Compound & Space group & Case & Method & Remark & Result & observed \\
\hline
BaSr2(AsO4)2 & #166 & - & r²SCAN & - & nearest neighbours (As–O) 1.69 Å; nearest neighbours (Sr–O) 2.49 Å; nearest neighbours (Ba–O) 2.70 Å & - \\
Ge3Se4O2 & #1 & - & GGA-PBEsol & - & volume 23 Å³ per atom & - \\
Cu2HfBr6 & R-3 & - & r2SCAN+rVV10 shifted to the HSE06 gap & - & onset of direct absorption at 1 per μm 3.25 eV; theoretical onset above band gap 0.36 eV; onset of direct absorption at 10 per μm 3.39 eV; direct absorption at 589 nm 0.00 per μm; efficiency of an ideal solar cell 0.5 μm thick by direct absorption 2.2 % & - \\
La3YGa4 & #123 & - & r²SCAN & - & width of hyperbolic range 0.00 eV; mean interband ε2 from 800 to 2500 nm 38 & - \\
SrAg2GeSe4 & #23 & - & HSE06 + spin-orbit coupling & - & undoped Seebeck coefficient (600 K) -60 μV/K; undoped Seebeck coefficient (900 K) -31 μV/K & - \\
Si2(CN2)N2 & #41 & - & the Bethe-Salpeter equation (on r2SCAN's bands) & - & binding energy of the lowest singlet exciton by the Bethe-Salpeter equation 1.793 eV; height of the lowest singlet exciton above the lowest triplet 644.1 meV; best-polarised oscillator strength of the first bright exciton 2.3 per nm³; total oscillator strength of the first bright exciton 0.78 per nm³; separation of the lowest singlet from the first that isn't dark 1165 meV; height of the first bright exciton above the lowest singlet 1165 meV & - \\
Hf3ZrBi2As2 & #156 & - & r²SCAN & - & elastic constant (C11) 161 GPa; elastic constant (C12) 76.5 GPa; elastic constant (C13) 88.2 GPa; elastic constant (C33) 179 GPa; elastic constant (C44) 100 GPa; elastic constant (C14) 1.0 GPa & - \\
Al5N3O3 & #25 & - & SOGGA & - & lowest optical phonon at the zone centre (negative if imaginary) 107.8 cm⁻¹ & - \\
LaIr5–c-BN(001) interface & - & - & r2SCAN with HSE06 band edges & this method failed its lab check & electron barrier 3.88 eV; hole barrier 1.90 eV & - \\
Sr2RhCu3As4 & #115 & - & r²SCAN & - & absorption of a small sphere in water (400 to 700 nm) 25 μm²/μm³; absorption of a small sphere in water (700 to 1350 nm) 6.6 μm²/μm³ & - \\
ScAsO3 & R3m & - & r²SCAN & without LO-TO splitting & highest zone-center phonon frequency 750 cm⁻¹ & - \\
Sr2CuGaO3S & #129 & N at the O position (N_O), Wyck. 4f, x/a = 0.75, y/b = 0.25, z/c = 0.29 & r2SCAN with HSE06 band edges & further charges may be stable & emission width at 300 K (electron capture at charge 0) 0.51 eV & - \\
3R-zirconium(II) chloride & - & evaluated at temperature T = 300 K & r2SCAN+rVV10 & - & lattice thermal conductivity 25 W/(m K); isotopically pure lattice thermal conductivity 28 W/(m K); lattice thermal conductivity in 100 nm grains 14 W/(m K); lattice thermal diffusivity 14 mm²/s; isochoric heat capacity 1.76 MJ/(m³ K); heat capacity weighted anharmonic linewidth percent of frequency 0.37 & - \\
Sc2MnSi2 & P4/mbm & - & r²SCAN & - & unscreened plasma energy of free electrons 2.69 eV; lowest plasmon 16.49 eV; sunlight absorbed by an opaque piece 49 %; daylight through a 10 nm film 30 %; width of hyperbolic range 0.00 eV; mean interband ε2 from 800 to 2500 nm 31 & - \\
La4N2Te2S & C2/m & - & r2SCAN+rVV10 & - & isochoric specific heat at 298 K 0.235 J/(g K) & - \\
YScTe & #129 & (100) face, 8.4-Å-thick slab & r²SCAN & - & surface energy 0.9 J/m² & - \\
Ca4Hf4O11 & #6 & evaluated at temperature T = 600 K & r²SCAN & - & lattice thermal conductivity 2.0 W/(m K); isotopically pure lattice thermal conductivity 2.0 W/(m K); lattice thermal conductivity in 100 nm grains 1.8 W/(m K); lattice thermal diffusivity 0.70 mm²/s; isochoric heat capacity 2.92 MJ/(m³ K); heat capacity weighted anharmonic linewidth percent of frequency 7.2 & - \\
C8H8Ag2N4O5S & #2 & - & r2SCAN + spin-orbit coupling & - & r2SCAN gap with the coupling 1.35 eV & - \\
BaSrAg2P2 & P-3m1 & - & r2SCAN and r2SCAN+rVV10 & - & electronic permittivity 10.9; ionic permittivity 10.4; refractive index 3.30; birefringence 0.646; reflectance below the gap 0.286; electronic polarisability 26.7 Å³ per formula unit & - \\
C12H8BrClN2O4 & #2 & - & r2SCAN + spin-orbit coupling & - & r2SCAN gap with the coupling 2.43 eV & - \\
SrRh2Zn2 & #139 & - & r²SCAN & - & permittivity at 633 nm (ε1) -1.3; permittivity at 633 nm (ε2) 24 & - \\
L10 CoPt & #123 & - & BLYP & - & density of states within about 0.2 eV of the Fermi level 1.108 states/eV per atom; mean Fermi velocity 3.889 10⁵ m/s; spin polarisation near the Fermi level -65.36 %; largest spin moment on one atom 1.943 μB & ordered moment = 1.7 μB (for Co, on a powder) \\
NaNi(CO3)(SO4) & P21 & - & HSE & - & theoretical band gap 2.2 eV & - \\
WMn2B4 & #71 & - & r²SCAN & - & volume 9 Å³ per atom & - \\
half-Heusler ScAuSn & #216 & hole transport & r2SCAN + spin-orbit coupling & The undoped crystal's own electrons and holes change the coefficient by 10 μV/K or more up to 10¹⁹ per cm³ at 300 K, up to 10²⁰ at 600 K and up to 10²⁰ at 900 K, and the second set's often at heavier doping and lower temperature too. Those values, of which some even have their sign reversed, hang on the gap, and on giving electrons and holes the same relaxation time. r2SCAN usually makes a gap too narrow. HSE06 gives these bands a gap of 0.17 eV & highest power factor over relaxation time (300 K) 6.9 ×10¹⁰ W/(m K² s); highest power factor over relaxation time (600 K) 18 ×10¹⁰ W/(m K² s); highest power factor over relaxation time (900 K) 32 ×10¹⁰ W/(m K² s) & - \\
non-crystalline SiN1.333 & - & Mg interstitial (Mg_i) & HSE & this method failed its lab check in oxides; a learned potential made the glass; the carrier often lies away from the defect & standard deviation over sites of the transition level above valence band (+2/+1) 0.36 eV; standard deviation over sites of the transition level above valence band (+1/0) 0.50 eV; standard deviation over sites of the transition level above valence band (+2/0) 0.19 eV & - \\
LaCuTe2 & P21/c & - & r2SCAN+rVV10 shifted to the HSE06 gap & - & theoretical onset above band gap 0.08 eV; onset of direct absorption at 10 per μm 2.04 eV; direct absorption at 589 nm 12 per μm; efficiency of an ideal solar cell 0.5 μm thick by direct absorption 29.9 % & - \\
10H-carborundum & #156 & P interstitial (P_i) & r2SCAN, against HSE06's band edges & - & defect's donor level, below the conduction-band bottom 0.77 eV; defect's deepest level, from the nearer band edge 1.08 eV & - \\
Si3O6S & #35 & - & G0W0 with the Bethe-Salpeter equation (from r2SCAN) & - & theoretical optical gap by G0W0 and the Bethe-Salpeter equation 1.34 eV; energy of the lowest direct exciton by G0W0 and the Bethe-Salpeter equation 1.39 eV; binding energy of the lowest singlet exciton on G0W0's levels 2.44 eV & - \\
DyNiGe3 & #65 & - & r²SCAN & - & unscreened plasma energy of free electrons 4.18 eV; least unscreened plasma energy over polarisations 2.53 eV; lowest plasmon 16.65 eV; sunlight absorbed by an opaque piece 44 %; daylight through a 10 nm film 22 %; width of hyperbolic range 0.00 eV & - \\
Ni7Sn2GeAs2 & #139 & - & HSE & - & theoretical band gap with spin-orbit coupling 0.00 eV & - \\
Sr6NiRu2O12 & #12 & evaluated at temperature T = 600 K & r2SCAN+U & - & lattice thermal conductivity 1.9 W/(m K); isotopically pure lattice thermal conductivity 1.9 W/(m K); lattice thermal conductivity in 100 nm grains 1.7 W/(m K); lattice thermal diffusivity 0.68 mm²/s; isochoric heat capacity 2.86 MJ/(m³ K); heat capacity weighted anharmonic linewidth percent of frequency 6.4 & - \\